Computed values

Q: What does r2SCAN give for CaCuSn2 (Immm)?
A: The optical dielectric constant (real part, 633 nm) is -2.9 and the imaginary permittivity ε″ at 633 nm is 19.

Task: estimate the r2SCAN+rVV10 result for P6_3/mmc LaSeF (10-14)/Pm-3m BaSnO3 (100), coincidence cell 2.
Answer: work of separation per unit area 1.55 J m⁻², shortest interfacial contact distance 2.10 Å and interface dipole barrier 0.846 eV

Q: What does r2SCAN+rVV10 with HSE06 band edges give for F-43m GaN (110) covered by R-3m CaCN2 (01-12)?
A: The valence band offset of CaCN2 with respect to GaN is -0.59 eV and the conduction band offset of CaCN2 with respect to GaN is 1.26 eV.

As measured, BiB3O6 (C2) has a bulk modulus of 38 GPa (high-pressure powder XRD).
Task: estimate the r2SCAN result for gamma-BiB3O6 (P2_1/c).
Answer: bulk modulus 145 GPa

Q: What does r2SCAN+rVV10 give for C22H25NO5S (P1)?
A: The ΔE_hull is 178 meV atom⁻¹, the cohesive energy (E_coh) is 4.86 eV atom⁻¹ and the mass per unit volume is 1.40 g/cm^3.

Task: estimate the r2SCAN result for Na2SiO3 (Cmc21) (at 300 K).
Answer: frequency ω at which the normalized cumulative κ_L of 100 nm grains reaches 50% 96 cm-1 and frequency ω at which the normalized cumulative κ_L of 100 nm grains reaches 90% 353 cm-1

Q: What does r2SCAN give for Al as a dilute alloying solute in Nb4N5 (I4/m) (remark: it replaces Nb; with a chemical potential of -2.73 eV for the replaced atom)?
A: The solution energy relative to the elemental solute is -2.11 eV.

Q: What does r2SCAN+rVV10 give for C18H18OSi (P21)?
A: The H 1s orbital occupancy per atom is 0.7, the centroid of the occupied H 1s PDOS (E_VBM = 0) is -5.16 eV, the Si 3p orbital occupancy per atom is 1.9, the centroid of the occupied Si 3p PDOS (E_VBM = 0) is -3.01 eV, the C 2p orbital occupancy per atom is 2.9 and the centroid of the occupied C 2p PDOS (E_VBM = 0) is -4.48 eV.

Q: What does r2SCAN+U+rVV10 give for TlCu2MoCl8 (P-1)?
A: The molybdenum electric field gradient (V_zz) is -9.47 ×10²¹ V/m², the EFG asymmetry (Mo) is 0.99, the magnitude of the Mo quadrupole coupling constant is 5.04 MHz and the Mo NQR frequency ν_NQR (highest line) is 1.33 MHz.

Task: estimate the r2SCAN result for Ni8Pt2Si (C2/m) (remark: metallic, and in good metals electrons carry most of the heat).
Answer: K/G 2.82, compressional wave velocity 5.37 km s⁻¹, shear sound velocity 2.63 km s⁻¹, Debye-averaged speed of sound 2.96 km s⁻¹, Θ_D 391 K and glass limit of κ_lat 1.2 W m-1 K-1

Task: estimate the HSE06 result for CsAgV2Cl8 (P-3).
Answer: computed E_g (direct) 3.26 eV

Q: What does r2SCAN+rVV10 give for Fm-3m Rh(100) on Fm-3m NiO(100) (remark: this method failed a lab check: work of separation)?
A: The work of separation per unit area is 1.95 J m⁻².

Task: estimate the r2SCAN result for Hf2SiN4 (C2/m).
Answer: enthalpy of formation -1.54 eV atom⁻¹

Q: What does HSE06 + SOC give for holes in the valence band of ordered In1.5Ga0.5F3 (Fmmm)?
A: The Seebeck coefficient (1e+18 cm⁻³ doping, 600 K) is 636 μV/K, the Seebeck coefficient (1e+19 cm⁻³ doping, 600 K) is 438 μV/K, the Seebeck coefficient (1e+20 cm⁻³ doping, 600 K) is 242 μV/K and the Seebeck coefficient (1e+21 cm⁻³ doping, 600 K) is 86 μV/K.

Q: What does r2SCAN+rVV10 give for TlInSnBr6 (P312)?
A: The density-of-states mass of conduction electrons is 1.2 mₑ, the effective density of states in the conduction band at 300 K is 3.3e+19 cm⁻³, the energy offset of the second conduction band from the first is 1.47 eV, the m_h is 4.2 mₑ, the density of states effective mass of holes is 4.3 mₑ and the 300 K effective density of valence-band states N_V is 2.2e+20 cm⁻³.

Task: estimate the r2SCAN result for ordered Pd8Sb0.5P2.5 (P-1).
Answer: ρλ along the worst axis 30.0 ×10⁻¹⁶ Ω m²